LiHgUCl$_6$ [P312] by r2SCAN+rVV10 → highest spin moment in any atom-centred sphere 1.13 μB
Cr4Mn5 [I4/mmm] by r2SCAN → ρλ figure of merit along the worst transport axis 14.9 ×10⁻¹⁶ Ω m²
beta-HgS [F$\bar{4}$3m] by r2SCAN+rVV10, harmonic → r2SCAN wavenumber of the lowest Γ-point optical phonon (negative when imaginary) 166 cm⁻¹, largest vibrational wavenumber at the Brillouin-zone centre (r2SCAN, LO shift omitted) 166 cm⁻¹, lowest cell-doubling phonon frequency (r2SCAN, negative if imaginary) 13 cm⁻¹, r2SCAN most negative phonon frequency (0 if no imaginary modes) 0 cm⁻¹, max. phonon freq. (r2SCAN) 291 cm⁻¹, average phonon frequency (r2SCAN) 147 cm⁻¹; vs measured: HgS (F-43m): highest zone-centre phonon = 177 cm⁻¹ (film, optical spectra)
cubic ZrMo$_2$(100)/cubic BaSe(100) interface by r2SCAN+rVV10 (remark: this method failed a lab check: work of separation) → ideal work of separation 1.24 J m⁻²
NiGa$_2$S$_4$ [C2], at 300 K by r2SCAN → phonon frequency at which cumulative κ$_{lat}$ reaches 50% of the total 55 cm⁻¹, phonon frequency at which cumulative κ$_{lat}$ reaches 90% of the total 119 cm⁻¹
Sc4ZrO [C2/m] by r2SCAN → B$_0$ 82 GPa
Cd$_3$Hg$_2$SeTe$_4$ [R3m], Cl-on-Te substitution (next to 1 Cd and 3 Hg), 1 in 16 by r2SCAN → substitution energy E$_{sub}$ -0.15 eV
La$_4$Ir$_2$F [Fd$\bar{3}$m] by r2SCAN → La 5d projected DOS at the Fermi level (states/eV per La atom) 0.73, La 4f projected DOS at the Fermi level (states/eV per La atom) 0.082, Ir 5d projected DOS at the Fermi level (states/eV per Ir atom) 0.085, F 2p projected DOS at the Fermi level (states/eV per F atom) 0.046